Computed values

Compound & Symmetry & System & measured & Method & Remark & Result \\
\hline
intermetallic AgIr$_2$Cu & P4/mmm & - & - & HSEsol & without LO-TO splitting & ω$_{max}$(Γ) 244 1/cm \\
In$_4$Sn$_3$O$_{12}$ (indium tin oxide) & P1 & - & - & r2SCAN & - & electronic contribution to the dielectric constant 4.42; ionic dielectric constant ε$_{ion}$ 13.3; n 2.10; optical anisotropy Δn 0.007; reflectance in the transparent region below the gap 0.126; α$_{el}$ 29.4 Å³ per formula unit \\
Ca2Pd3Sn2 & R3m & - & - & r2SCAN & - & ε″ (interband, 3 eV) 7.2; ε″ (interband, 5 eV) 6.9 \\
Pb2Ti4O9F2 & C2/m & - & band gap = 3.0 eV (powder, UV-visible diffuse reflectance) & r2SCAN & - & computed band gap E$_g$ 2.73 eV \\
TiTa$_3$B$_8$ (titanium tantalum boride) & P6/mmm & - & - & r2SCAN & - & Drude plasma frequency 7.15 eV; square root of the mean-square Fermi velocity 8.40 ×10⁵ m/s; figure of merit ρ$_{0λ}$ 8.41 ×10⁻¹⁶ Ω m²; smallest principal plasma frequency 6.19 eV; largest intraband plasma frequency 7.59 eV; ρλ product along the best axis 7.55 ×10⁻¹⁶ Ω m² \\
Rb6GeCl8 & R-3 & - & - & HSE06 & - & computed min. direct gap 5.11 eV; computed fundamental gap including spin–orbit effects 4.99 eV \\
Ge$_2$AsTe$_4$ & C2/m & - & - & r2SCAN+rVV10 & - & bulk modulus B$_0$ 44 GPa \\
Sr2CaRh4Sn3 & P-4m2 & - & - & r2SCAN & - & ε″ (interband, 0.5 eV) 71; ε″ (interband, 0.75 eV) 43; ε″ (interband, 1 eV) 30; ε″ (interband, 1.25 eV) 24; ε″ (interband, 1.5 eV) 17; ε″ (interband, 2 eV) 16 \\
Ca$_3$CoC$_4$ (calcium cobalt carbide) & C2/m & - & - & PBEsol & without LO-TO splitting & ω$_{max}$(Γ) 1625 1/cm \\
K$_2$Eu$_2$BiSb (potassium europium bismuth antimonide) & P4mm & - & - & r2SCAN+rVV10 & - & volume magnetization μ$_{0M}$ 0.65 T \\
intermetallic NbPt$_{12}$Sn$_3$ & P4/mmm & - & - & r2SCAN & - & reflectivity at 450 nm 58 %; reflectivity at 550 nm 60 %; reflectivity at 633 nm 59 %; reflectivity at 650 nm 59 % \\
intermetallic HfFe & Cmcm & - & - & r2SCAN & - & volume per atom 16.8 Å3/atom \\
ScCuSi (scandium copper silicide) & Pnma & (1 1 2) face & - & r2SCAN & - & surface energy per unit area 1.68 J m-2 \\
TaS4 & C2/c & - & - & r2SCAN+rVV10 & - & phonon cut-off frequency ν$_{max}$ 531 1/cm; mean phonon frequency 253 1/cm; θ$_D$ (from mean phonon frequency) 485 K; maximum phonon gap 155 1/cm; vibrational energy at 0 K 47.0 meV per atom; specific heat at constant volume at 298 K 0.349 J g⁻¹ K⁻¹ \\
Cs$_3$Pb$_4$F$_{12}$ (cesium lead fluoride) & Im$\bar{3}$m & - & - & r2SCAN & - & mean interband ε″ (800–2500 nm) 0.05 \\
Ti$_2$Mo$_2$C$_3$ (titanium molybdenum carbide) & C2/m & - & - & r2SCAN & - & Drude plasma frequency 4.00 eV; square root of the mean-square Fermi velocity 4.46 ×10⁵ m/s; figure of merit ρ$_{0λ}$ 14.6 ×10⁻¹⁶ Ω m²; smallest principal plasma frequency 3.09 eV; largest intraband plasma frequency 4.45 eV; ρλ product along the best axis 12.0 ×10⁻¹⁶ Ω m² \\